Computed values

r2SCAN run on Zr4Si3Sb5 (space group P-4m2) (remark: metallic, and in good metals electrons carry most of the heat) finished: Pugh's ductility index (B/G) = 1.36, longitudinal sound velocity = 5.52 km/s, shear-wave speed c_s = 3.36 km/s, mean sound speed = 3.72 km/s, Debye temperature θ_D = 399 K, minimum phonon thermal conductivity = 0.89 W/m-K
r2SCAN+rVV10 run on cubic As4 Sn3 (space group P-43m) finished: Pugh's ductility index (B/G) = 1.72, longitudinal sound velocity = 3.76 km/s, shear-wave speed c_s = 2.15 km/s, mean sound speed = 2.39 km/s, Debye temperature θ_D = 235 K, minimum phonon thermal conductivity = 0.49 W/m-K
r2SCAN run on orthorhombic bismuth orthoborate (space group Pna2₁) finished: Pugh's ductility index (B/G) = 1.32, longitudinal sound velocity = 3.23 km/s, shear-wave speed c_s = 1.98 km/s, mean sound speed = 2.19 km/s, Debye temperature θ_D = 279 K, minimum phonon thermal conductivity = 0.74 W/m-K
r2SCAN+rVV10 run on orthorhombic O5 Pd1 S2 (space group Cmcm) finished: Pugh's ductility index (B/G) = 2.90, longitudinal sound velocity = 2.81 km/s, shear-wave speed c_s = 1.36 km/s, mean sound speed = 1.53 km/s, Debye temperature θ_D = 189 K, minimum phonon thermal conductivity = 0.53 W/m-K
r2SCAN run on tetragonal Mg1 Pd9 Sn2 (space group P4/mmm) (remark: metallic, and in good metals electrons carry most of the heat) finished: Pugh's ductility index (B/G) = 3.31, longitudinal sound velocity = 4.55 km/s, shear-wave speed c_s = 2.11 km/s, mean sound speed = 2.38 km/s, Debye temperature θ_D = 282 K, minimum phonon thermal conductivity = 0.78 W/m-K
r2SCAN run on tetragonal Cr1 Fe3 Ir12 (space group P4/mmm) (remark: metallic, and in good metals electrons carry most of the heat) finished: Pugh's ductility index (B/G) = 1.76, longitudinal sound velocity = 5.32 km/s, shear-wave speed c_s = 3.02 km/s, mean sound speed = 3.36 km/s, Debye temperature θ_D = 417 K, minimum phonon thermal conductivity = 1.1 W/m-K
r2SCAN run on La2Mg3Al (space group R-3m) (remark: metallic, and in good metals electrons carry most of the heat) finished: Pugh's ductility index (B/G) = 1.62, longitudinal sound velocity = 4.51 km/s, shear-wave speed c_s = 2.62 km/s, mean sound speed = 2.91 km/s, Debye temperature θ_D = 291 K, minimum phonon thermal conductivity = 0.61 W/m-K
r2SCAN+rVV10 run on In4SbAs3 (space group P-43m) finished: Pugh's ductility index (B/G) = 2.11, longitudinal sound velocity = 4.01 km/s, shear-wave speed c_s = 2.16 km/s, mean sound speed = 2.41 km/s, Debye temperature θ_D = 232 K, minimum phonon thermal conductivity = 0.48 W/m-K
r2SCAN+rVV10 run on BaCoP (space group P4/nmm) (remark: metallic, and in good metals electrons carry most of the heat) finished: Pugh's ductility index (B/G) = 1.89, longitudinal sound velocity = 3.38 km/s, shear-wave speed c_s = 1.88 km/s, mean sound speed = 2.10 km/s, Debye temperature θ_D = 215 K, minimum phonon thermal conductivity = 0.47 W/m-K
r2SCAN+rVV10 run on orthorhombic Al1 Au1 Te2 (space group Ibam) finished: Pugh's ductility index (B/G) = 1.57, longitudinal sound velocity = 2.53 km/s, shear-wave speed c_s = 1.49 km/s, mean sound speed = 1.65 km/s, Debye temperature θ_D = 159 K, minimum phonon thermal conductivity = 0.32 W/m-K
r2SCAN run on orthorhombic Fe8 Rh1 S8 (space group Fmmm) finished: Pugh's ductility index (B/G) = 2.21, longitudinal sound velocity = 5.18 km/s, shear-wave speed c_s = 2.75 km/s, mean sound speed = 3.07 km/s, Debye temperature θ_D = 359 K, minimum phonon thermal conductivity = 0.92 W/m-K
r2SCAN run on delta-yttrium sulfide finished: Pugh's ductility index (B/G) = 2.11, longitudinal sound velocity = 5.52 km/s, shear-wave speed c_s = 2.97 km/s, mean sound speed = 3.32 km/s, Debye temperature θ_D = 343 K, minimum phonon thermal conductivity = 0.77 W/m-K
r2SCAN+rVV10 run on monoclinic Ca2 La1 Sc1 Se4 (space group P2/m) (remark: metallic, and in good metals electrons carry most of the heat) finished: Pugh's ductility index (B/G) = 1.64, longitudinal sound velocity = 4.97 km/s, shear-wave speed c_s = 2.88 km/s, mean sound speed = 3.20 km/s, Debye temperature θ_D = 326 K, minimum phonon thermal conductivity = 0.70 W/m-K
r2SCAN run on cubic Al2 Gd1 (space group Fd-3m) (remark: metallic, and in good metals electrons carry most of the heat) finished: Pugh's ductility index (B/G) = 1.19, longitudinal sound velocity = 5.50 km/s, shear-wave speed c_s = 3.46 km/s, mean sound speed = 3.81 km/s, Debye temperature θ_D = 415 K, minimum phonon thermal conductivity = 0.92 W/m-K; vs experiment: Debye temperature = 406 K (from elastic constants, from measured elastic constants)
r2SCAN+rVV10 run on triclinic Cl10 Nb1 P1 (space group P-1) finished: Pugh's ductility index (B/G) = 1.75, longitudinal sound velocity = 2.89 km/s, shear-wave speed c_s = 1.65 km/s, mean sound speed = 1.83 km/s, Debye temperature θ_D = 185 K, minimum phonon thermal conductivity = 0.39 W/m-K
r2SCAN+rVV10 run on C14H19N3 (space group P21) finished: Pugh's ductility index (B/G) = 2.54, longitudinal sound velocity = 3.75 km/s, shear-wave speed c_s = 1.91 km/s, mean sound speed = 2.14 km/s, Debye temperature θ_D = 312 K, minimum phonon thermal conductivity = 1.0 W/m-K
r2SCAN+rVV10 run on Cs2LiEuBr6 (space group Fm-3m) finished: Pugh's ductility index (B/G) = 1.99, longitudinal sound velocity = 2.84 km/s, shear-wave speed c_s = 1.56 km/s, mean sound speed = 1.74 km/s, Debye temperature θ_D = 160 K, minimum phonon thermal conductivity = 0.32 W/m-K
r2SCAN+U run on Ba2Cu2CrF12 (space group P-1) finished: Pugh's ductility index (B/G) = 2.28, longitudinal sound velocity = 4.57 km/s, shear-wave speed c_s = 2.41 km/s, mean sound speed = 2.69 km/s, Debye temperature θ_D = 339 K, minimum phonon thermal conductivity = 0.94 W/m-K
r2SCAN run on rhombohedral Mg2 Ni9 Y1 (space group R-3m) (remark: metallic, and in good metals electrons carry most of the heat) finished: Pugh's ductility index (B/G) = 2.06, longitudinal sound velocity = 5.88 km/s, shear-wave speed c_s = 3.19 km/s, mean sound speed = 3.56 km/s, Debye temperature θ_D = 450 K, minimum phonon thermal conductivity = 1.2 W/m-K
r2SCAN run on monoclinic lead hexathiohypodiphosphate (space group P2₁/c) finished: Pugh's ductility index (B/G) = 2.15, longitudinal sound velocity = 3.42 km/s, shear-wave speed c_s = 1.83 km/s, mean sound speed = 2.05 km/s, Debye temperature θ_D = 212 K, minimum phonon thermal conductivity = 0.48 W/m-K
r2SCAN run on AuSbO4 (space group C2/c) finished: Pugh's ductility index (B/G) = 1.70, longitudinal sound velocity = 3.36 km/s, shear-wave speed c_s = 1.93 km/s, mean sound speed = 2.14 km/s, Debye temperature θ_D = 250 K, minimum phonon thermal conductivity = 0.62 W/m-K
r2SCAN run on tetragonal Al2 Pt2 Y1 (space group I4/mmm) (remark: metallic, and in good metals electrons carry most of the heat) finished: Pugh's ductility index (B/G) = 4.76, longitudinal sound velocity = 4.26 km/s, shear-wave speed c_s = 1.73 km/s, mean sound speed = 1.95 km/s, Debye temperature θ_D = 220 K, minimum phonon thermal conductivity = 0.61 W/m-K
r2SCAN run on SrIrSn2Ge (space group I4mm) (remark: metallic, and in good metals electrons carry most of the heat) finished: Pugh's ductility index (B/G) = 2.34, longitudinal sound velocity = 3.84 km/s, shear-wave speed c_s = 2.01 km/s, mean sound speed = 2.24 km/s, Debye temperature θ_D = 232 K, minimum phonon thermal conductivity = 0.53 W/m-K
r2SCAN run on tetragonal Cu1 Pt4 Zn5 (space group P4/mmm) (remark: metallic, and in good metals electrons carry most of the heat) finished: Pugh's ductility index (B/G) = 2.95, longitudinal sound velocity = 4.31 km/s, shear-wave speed c_s = 2.08 km/s, mean sound speed = 2.34 km/s, Debye temperature θ_D = 290 K, minimum phonon thermal conductivity = 0.82 W/m-K